First-principles data

| formula | symmetry | system | experiment | theory | remark | result |
|---|---|---|---|---|---|---|
| trigonal Rb2LiNiH6 | P-3m1 | - | - | r²SCAN | - | volume per atom 14 Å³/atom |
| triclinic CuBeGe3As5 | P1 | - | - | r²SCAN | - | volume per atom 21 Å³/atom |
| 2H-SiC | P63mc | at 3 GPa | SiC (3C (zinc blende), F-43m) at ambient pressure: highest zone-centre phonon 797.5 cm⁻¹ (292 K, FTIR reflectance) | Vashishta (force field) | without LO-TO splitting | top zone-centre optical mode 1029 cm-1 |
| TiSe3 | P21/m | - | - | r²SCAN+rVV10 | - | smallest principal value of the conduction-band effective mass tensor 0.19 m_0; heaviest principal electron mass 2.69 m_0; conduction-band density of states effective mass 2.18 m_0; splitting between the lowest and next conduction bands at the conduction band minimum 0.30 eV; smallest vertical gap to the next band up among states near the conduction band edge 0.05 eV; effective hole mass m_h* along the direction of smallest mass 0.38 m_0 |
| orthorhombic calcium titanate | - | - | smallest direct gap 3.5 eV (orthorhombic perovskite, Gamma-Gamma, approximate) | HSE | - | theoretical direct band gap 3.92 eV |
| NaCrSe2 | R-3m | - | - | r²SCAN | - | hole effective mass in the heaviest direction 7.16 m_0; vertical energy spacing from the valence band edge to the next band below 0.00 eV; smallest vertical gap to the next band up among states near the conduction band edge 0.83 eV; minimum VB1–VB2 splitting over states near the VBM 0.00 eV |
| LaCu2 | P6/mmm | at 7.5 GPa | - | GGA-PBEsol | - | min. optical phonon freq. at Γ (imag. as negative) 128.1 cm-1 |
| TaWO5(OH) | P1 | - | - | r²SCAN+rVV10 | - | volume per atom 12 Å³/atom |
| monoclinic TaMoSe4 | Cm | two-dimensional structure, thickness of 2 layers | - | PBE+D3(BJ) | - | energy of cleavage 0.6 J/m² |
| hexagonal KLiBeF4 | P63 | - | - | r²SCAN | - | formation energy per atom -3.3 eV per atom |
| Li2CaSiO4 | Cm | - | - | GGA-PBEsol | - | max. thickness-shear k² 19.8 %; maximum effective transverse piezoelectric coefficient e31,f 1.52 C/m2; maximum energy harvesting figure of merit e31,f²/ε 22.0 GPa |
| Ga2Al2SiO8 | C2/m | (001) surface, 14.9 Å film | - | GGA-PBEsol | - | theoretical min. direct gap 1.808 eV |
| CsCl-type LaZn | Pm-3m | (110) surface | - | RPBE | - | E_ads(N) from RPBE -1.29 eV |
| trigonal Cd4S3Se | P3m1 | - | - | GGA-PBEsol | doubtful | static ε_r 10 |
| hexagonal Na5TiN3 | P-62m | - | - | r²SCAN | - | net magnetic moment μ 0.0 μB/atom |
| orthorhombic RbGaH2 | Pnma | - | - | HSE | - | formation energy per atom -0.2 eV per atom |